First-principles data

crystal, space group, system, theory, result, experiment
delafossite CuMnO2, "R-3m, #166", -, SCAN, density of states within about 0.2 eV of the Fermi level 0.401 states/eV per atom; mean Fermi velocity 2.056 10⁵ m/s; spin polarisation near the Fermi level 100 %; largest spin moment on one atom 3.873 μB, "CuMnO2 (triclinic, magnetically ordered, P-1): ordered moment = 3.05 μB (powder, for Mn, earlier neutron diffraction)"
V2MoCr, "Fm-3m, #225", under uniaxial strain of -0.75% in the [110] direction, PBEsol, density of states within about 0.2 eV of the Fermi level 0.797 states/eV per atom; mean Fermi velocity 5.347 10⁵ m/s, -
MgLaRhGe2, "I-4m2, #119", -, LDA (VWN), density of states within about 0.2 eV of the Fermi level 0.458 states/eV per atom, -
Y2Mn2Ga2B, "C2/m, #12", (100) in-plane biaxial strain of -0.5%, AM05, density of states within about 0.2 eV of the Fermi level 0.612 states/eV per atom, -